Reported measurements

[measured] ScMn6Ge6 (P6/mmm, 13 atoms per cell, 1.5 K, neutron powder diffraction): unit cell volume = 187.1 Å³